## Sr2CaMgSe4 in P2/m, absolute temperature 300 K
r2SCAN+rVV10 results
wavenumber below which vibrational modes carry 50% of the heat current: 52 1/cm
wavenumber below which vibrational modes carry 90% of the heat current: 127 1/cm

## HoPO4 in I41/amd
revPBE results
K_0: 125 GPa
observed: bulk modulus = 152 GPa (zircon, single crystal, 300 K, high-pressure single-crystal XRD)

## Zr6NiAu2 in P-62m
r2SCAN meta-GGA results
formation energy: -0.36 eV per atom

## Zr4Ir7Ga6 in Im-3m
r2SCAN meta-GGA results
Ga quadrupolar coupling constant C_Q (absolute value): 11.2 MHz
Ga NQR frequency ν_NQR (highest line): 5.61 MHz

## Ti3Ga4 in Immm, uniaxial strain ∥ [100]: +2%
MS1 results
density of states within about 0.2 eV of the Fermi energy: 0.514 states/eV per atom

## Mg3Zn2Se5 in C2/m
DFT (PBEsol) results
remark: without LO-TO splitting
maximum zone-center phonon frequency (no LO-TO splitting): 266 1/cm

## MgAl2As2Se in Imm2
r2SCAN+rVV10 results
magnetization M: 0.00 μ_B/atom

## Fe2CuAl3 in P4/mmm, (110) surface, 4.1 Å film
HSE06 hybrid DFT results
calculated band gap E_g: 0.00 eV

## BaNi2Ge2 in Pnma, dilute solid solution of arsenic
r2SCAN meta-GGA results
remark: it replaces Ge; with a chemical potential of -0.98 eV for the replaced atom
ΔH_sol (elemental solute reference): -1.52 eV

## RbLiP2O6 in Fdd2
G0W0 with the Bethe-Salpeter equation (from r2SCAN) results
calculated optical gap E_opt from G_0W_0 plus the Bethe-Salpeter equation: 7.83 eV
lowest direct excitonic transition energy from G₀W₀ and the Bethe–Salpeter equation: 7.83 eV
calculated excitonic binding energy entering the optical bandgap: 1.27 eV

## W2MnRh9 in P4/mmm
r2SCAN meta-GGA results
density of electronic states at ε_F: 0.55 per eV per atom

## ScRh6Sn4 in P-6m2
r2SCAN meta-GGA results
calculated band gap E_g: 0.00 eV

## LaScSn6 in P4/mmm
r2SCAN meta-GGA results
K_0: 61 GPa

## Mg8Ga in I4/mmm
r2SCAN meta-GGA results
Mg–Mg nearest-neighbor distance: 3.03 angstrom
Mg–Ga nearest-neighbor distance: 3.07 angstrom

## (310)-oriented MgBe4Se5 surface in I-4
r2SCAN+rVV10 results
surface energy per unit area: 0.76 J m⁻²

## Ca3MgSi2O8 in P21/c
r2SCAN meta-GGA results
conduction-band effective mass: 0.49 mₑ